Calculations on Cs2(SH)(SeH) [P4/m] with derived from HSE06, and from the study of self-trapping (r2SCAN+rVV10, with the carrier's self-interaction removed), with any spin-orbit correction yield a theoretical bandgap with any SOC correction, minus the depth of the hole polaron level of 2.25 eV. Calculations on VCrRuAl [F-43m] with DFT (r2SCAN) yield a local magnetic moment on V of -1.09 Bohr magnetons, a local magnetic moment on Cr of 2.63 Bohr magnetons and a local magnetic moment on Ru of 0.33 Bohr magnetons. Calculations on W2Fe [I4/mcm] with DFT (r2SCAN) yield a DOS at the Fermi level of 0.65 per eV per atom. Calculations on Mg on Al's site next to N on O's site in alpha-Al2O3 [R-3c] with DFT (r2SCAN) (remark: Mg_Al–N_O(-2) is lower with its parts further apart) yield a lowest energy found at a separation of 3.22 Å relative to the nearest-neighbor pair (charge state -2) of -0.61 eV, a lowest energy found at a separation of 3.43 Å relative to the nearest-neighbor pair (charge state -2) of -0.68 eV, a lowest energy found at a separation of 3.56 Å relative to the nearest-neighbor pair (charge state -2) of -0.65 eV, a lowest energy found at a separation of 3.86 Å relative to the nearest-neighbor pair (charge state -2) of -0.58 eV, a lowest energy found at a separation of 4.16 Å relative to the nearest-neighbor pair (charge state -2) of -0.54 eV and a lowest energy found at a separation of 4.33 Å relative to the nearest-neighbor pair (charge state -2) of -0.61 eV. With r2SCAN with HSE06 band edges, we obtain for S vacancy in LaCuTeS [P21/c] (remark: further charges may be stable) an E(+2/+1) - E_VBM of 0.55 eV, an E_CBM - E(+2/+1) of 0.51 eV, an E(+1/0) - E_VBM of 0.69 eV and an E_CBM - E(+1/0) of 0.38 eV. With DFT (r2SCAN), we obtain for Pd3Ga2 [R-3m] a formation enthalpy of -0.61 eV per atom. Calculations on LaAu2Al4Ge [P4/nmm] with DFT (r2SCAN) yield an Al 3p orbital occupancy per atom of 2.2, a normalized first moment of the occupied Al 3p projected density of states about EF of -4.09 eV, a Ge 4s orbital occupancy per atom of 1.3, a normalized first moment of the occupied Ge 4s projected density of states about EF of -9.23 eV, a Ge 4p orbital occupancy per atom of 3.1 and a normalized first moment of the occupied Ge 4p projected density of states about EF of -3.45 eV. With DFT (r2SCAN), we obtain for PtSi2 [Pnnm] a formation enthalpy of -0.42 eV per atom. Calculations on Ba4In2P [I4/mmm] with DFT (r2SCAN) yield a ρλ product along the least favorable axis of 90.1 ×10⁻¹⁶ Ω m² and a transport spin polarisation of 5 %. With DFT (r2SCAN), we obtain for Pd4Pt2Ga [P1] a DOS at the Fermi level of 0.99 per eV per atom. Calculations on K2PdS2 [Immm] (temperature: 300 K) with DFT (r2SCAN) yield a lattice thermal conductivity κL of 3.6 W/(m·K), an isotopically pure lattice thermal conductivity of 3.7 W/(m·K), a phonon thermal conductivity κph in grains of size 100 nm of 2.9 W/(m·K), a lattice thermal diffusivity of 2.3 mm²/s, a CV/V of 1.61 MJ/(m³ K) and a specific-heat-weighted anharmonic phonon linewidth in percent of frequency of 2.0. With r2SCAN+rVV10, we obtain for SrCaPdZn [R3m] a volume per atom of 30.4 Å^3/atom. Calculations on CaAl2Ge2 [P-3m1] (at the lattice parameters of YAl2Ge2) with rev-vdW-DF2 (remark: without LO-TO splitting) yield an ω_max(Γ) of 293 1/cm. Calculations on the point defect N_S in ordered Cd0.75Zn0.25S [P-43m] (in the growth regime where the defect forms most readily) with r2SCAN with HSE06 band edges yield a defect formation enthalpy with the Fermi energy at midgap of 2.88 eV. Calculations on Fr2CuCr4O14·2H2O [P-1] with r2SCAN+U yield an E_hull of 0.0 meV per atom, a calculated density of 3.98 g/cm3 and a formation energy E_f calculated with spin–orbit coupling (SOC) of -1.572 eV per atom. Calculations on rock-salt titanium(IV) carbide [Fm-3m] with TM yield a volume per atom of 10.1 Å^3/atom. When TiC (Fm-3m) is measured, the volume is 10.13 Å³/atom (diffraction). With hybrid DFT (HSE06), we obtain for auric selenide [C2/c] a theoretical Eg of 0.46 eV. Calculations on the (110) surface plane of TiSnS2Se2 [Imm2] (film 15.3 angstroms in thickness) with MVS yield a VBM depth below vacuum of 6.36 eV. Calculations on the point defect Mo_Mg in Ba2MgMoO6 [Fm-3m] with hybrid DFT (HSE06) (remark: further charges may be stable) yield an E(+4/+3) - E_VBM of 3.01 eV, an E_CBM - E(+4/+3) of 0.44 eV, an E(+3/+1) - E_VBM of 3.21 eV and an E_CBM - E(+3/+1) of 0.24 eV. With DFT (r2SCAN), we obtain for NbVPd2 [P4/mmm] (on the lattice of TaNbPd2) a lowest zone-center optical phonon frequency (negative if imaginary) of 84.94 1/cm. With revPBE+D3, we obtain for barium manganese arsenide [I4/mmm] a spin magnetic moment of Mn of 3.29 Bohr magnetons. Experiment gives it an ordered moment of 3.88 μB (for Mn, at 10 K, by neutron diffraction, on a powder). With DFT (r2SCAN), we obtain for YNiGa2 [Cmcm] a ρλ product along the least favorable axis of 25.7 ×10⁻¹⁶ Ω m². With DFT (r2SCAN), we obtain for Er2Mo2C3 [C2/m] a real part of the dielectric function at 633 nm of -0.74 and an ε″(633 nm) of 15. With DFT (r2SCAN), we obtain for In6AlSb7 [R3m] (-2% strain applied along the [0001] axis) a theoretical Eg of 0.28 eV.